DFT results

Mn2CoSn3 in Cmmm by DFT (r2SCAN) → mean atomic volume 19 A^3/atom
HfZrSnO6 in P-1 by r²SCAN+rVV10 → mean atomic volume 12 A^3/atom
ordered Mg₀.₂₅Cd₀.₇₅Te in P3m1, no. 156 by r²SCAN+D3(BJ)-ATM → mean atomic volume 34 A^3/atom
SrIrZn₂ in P6₃/mmc, no. 194 by DFT (r2SCAN) → mean atomic volume 22 A^3/atom
ZrAu₄ in I4/m, no. 87, +2% (001) biaxial strain by EAM (force field) → mean atomic volume 19 A^3/atom
TmV₁₇B₃₆ in Cmmm, no. 65 by DFT (r2SCAN) → mean atomic volume 8 A^3/atom
SrAg₃Ga in I4mm, no. 107 by GAM → mean atomic volume 26 A^3/atom
YCoGa2 in Cmmm by DFT (r2SCAN) → mean atomic volume 18 A^3/atom
HfS₂ (hafnium disulfide) in C2/m, no. 12 by r²SCAN+rVV10 → mean atomic volume 23 A^3/atom
Co₂NiGa in P4/mmm, no. 123 by DFT (PBEsol) → mean atomic volume 11 A^3/atom
VZnCd₂In₃ in C2/m, no. 12 by DFT (r2SCAN) → mean atomic volume 21 A^3/atom
ordered SrPd₂Ge₁.₅Si₀.₅ in P4̄m2, no. 115 by DFT (r2SCAN) → mean atomic volume 19 A^3/atom
B₇NSb₆ in I4̄m2, no. 119 by PET-OMat-S (machine-learned potential) → mean atomic volume 16 A^3/atom
In3GaN3Sb in R3m by DFT (PBEsol) → mean atomic volume 18 A^3/atom
Cs₂ZrCl₆ (cesium zirconium chloride) in P3̄m1, no. 164, +1% uniaxial deformation along [11̄00] by vdW-DF-cx → mean atomic volume 30 A^3/atom; vs lab value: unstrained Cs2ZrCl6 (Fm-3m): volume 31.50 Å³/atom (diffraction)
NaAlGe in P4/nmm by optB88-vdW → mean atomic volume 21 A^3/atom; vs lab value: volume 21.46 Å³/atom (diffraction)